Simulation summary

crystal & space group & system & functional & remark & formation energy [eV/atom] & lab value \\
\hline
B2 NiGa & Pm-3m & - & AM05 & - & -0.44 & formation enthalpy = -89.81 kJ/mol (powder, 298 K, direct synthesis calorimetry) \\
blue gold (AuIn2) & - & - & PET-OMAD-S (machine-learned potential) & - & -0.24 & formation enthalpy = -18 kcal/mol (298.15 K) \\
Cr3Si4O12 & P-1 & - & r2SCAN+U+rVV10 & - & -2.73 & - \\
CdSnSe2 & P4/mmm & - & PBEsol+D3(BJ) & - & -0.46 & - \\
LuThPt2 & Amm2 & - & r²SCAN & - & -1.36 & - \\
MnAu2 & I4/mmm & - & RPA@PBEsol & doubtful: it includes the strain energy of another functional's geometry & -0.26 & - \\
Ta3TiV2Cu2 & Pmm2 & - & r2SCAN+D3(BJ) & - & 0.09 & - \\
Zn5SSe4 & I-4m2 & - & r2SCAN+D3(BJ)-ATM & - & -0.87 & - \\
AsI3 & R-3 & - & r2SCAN0 & - & -0.22 & formation enthalpy = -58.2 kJ/mol (D0_5, trigonal, 298 K) \\
Cs3Cd2F7 & I4/mmm & - & optB86b-vdW & - & -2.64 & - \\
Tl2CdSnTe4 & I-42m & - & r2SCAN+rVV10 & - & -0.38 & - \\
Cs2TlInCl4 & P2/m & - & r2SCAN+rVV10 & - & -1.66 & - \\
CaLaPdZn & F-43m & - & r²SCAN & - & -0.51 & - \\
Ag4ZnIn & C2/m & - & r²SCAN & - & -0.02 & - \\
ScPt2Cu & I4/mmm & - & HSE06 & - & -1.01 & - \\
Na2ScAsS4 & P2/m & - & r²SCAN & - & -1.33 & - \\
SnGeBi4Se8 & - & isolated sheet & r²SCAN & doubtful: it includes the strain energy of another functional's geometry & -0.35 & - \\
CaNiGa6 & P4/mmm & - & r²SCAN & - & -0.40 & - \\
LuSb3O6 & R-3 & - & r2SCANh & - & -1.93 & - \\
NiZrGeAs & P4/nmm & - & GGA-PBEsol & - & -0.78 & - \\
ZnScNb2N5 & R3m & - & r²SCAN & - & -1.00 & - \\
chalcopyrite CuAlS2 & I-42d & - & r²SCAN & - & -0.98 & - \\
Zr3Ge2 & P4/mbm & - & r²SCAN & - & -0.89 & - \\
Ti2SbP & P63/mmc & - & GGA-PBEsol & - & -1.00 & - \\